Computed values

r²SCAN+rVV10 predicts that Cs2PtAt6 in Fm-3m has a calculated bandgap of 0.0 eV.

r²SCAN gives Al-doped 4H-SiC (10^17.3 cm⁻³) grown at 2000 °C with an anion share of 1 a log10 hole carrier concentration (cm-3) of 16.95, a log₁₀ of the charge carried by compensating defects in e per cm³ of 12.86 and a solute supersaturation Δμ of -2.11 eV.

PET-OMAD-S (machine-learned potential) predicts that PdAuCu6 in Fm-3m has a shear modulus (VRH average) of 55.51 GPa, a Young's modulus (Voigt–Reuss–Hill average) of 149.7 GPa, a frequency of the highest optical mode at Γ in the computed cell of 246.4 cm-1, a formation energy referenced to the Pm3̄m phases of AuCu₃ and PdCu₃ of -5.882 meV per atom, a polycrystalline Poisson's ratio ν (Hill average) of 0.348 and a longitudinal sound speed in the polycrystalline material of 4.575 km/s.

PBE predicts that CeGa₂ intermetallic in Imma, orthorhombic has a magnetic moment of 0.3 μB/atom. Experiment gives CeGa2 (P6/mmm) a saturation moment per atom of 0.4667 μB.

r2SCAN gives LaPd5 in P6/mmm a V/N of 18 Å³ per atom. As measured, it has a volume of 17.97 Å³/atom (diffraction).

r²SCAN predicts that zinc-doped GaAs with a dopant concentration of 10^19.7 cm⁻³, grown at 900 °C and anion share 0.7 (remark: in holes, at the solubility limit) has a base-10 logarithm of the doping limit per cm³ of 20.75.

PBEsol, on the structure from r²SCAN+rVV10, of the electrons alone predicts that the thallium rhenium fluoride Tl₂ReF₆ in Fm3̄m, cubic has a PBEsol refractive index of 1.768 and a PBEsol-calculated refractive-index anisotropy Δn of 0.000.

r2SCAN predicts that the barium nickel germanide Ba₄Ni₃Ge₂₀ in Pm3̄n, cubic has an E_form of -0.3 eV per atom.

r2SCAN gives the lithium scandium chloride LiScCl₃ in Fddd, orthorhombic a density ρ of 2.51 g/cm³, a formation energy ΔEcp relative to the most competing phases of 53 meV per atom and an E_coh per atom of 4.00 eV per atom.

PBE gives La2CoGe3 in P6/mmm a bulk modulus B0 of 79 GPa.

PBEsol gives HfO2: the (−111) surface of monoclinic HfO2 with 1 O and 4 H added, structure fc79c0 a total energy change from the initial state of -2.42 eV.

WC+SOC gives NiAs-type NiTe a calculated bandgap of 0.0 eV.

r2SCAN predicts that As₂GeTe₄ in R3̄m, rhombohedral has a calculated minimum vertical gap between the valence and conduction bands of 0.39 eV.

PBE+D3 predicts that zinc-blende AlAs in F-43m has an electron effective mass m* of 0.32 m_0. Experiment gives AlAs (F-43m) an electron mass of 0.71 m_e (low temperature).

B3LYP gives the indium scandium nitride InScN₂ in P4̄m2, tetragonal (cell parameters taken from InGaN₂) a calculated bandgap of 3.0 eV.

r²SCAN+rVV10 gives ScVCrSn intermetallic in F4̄3m, cubic a calculated minimum vertical gap between the valence and conduction bands of 1.25 eV.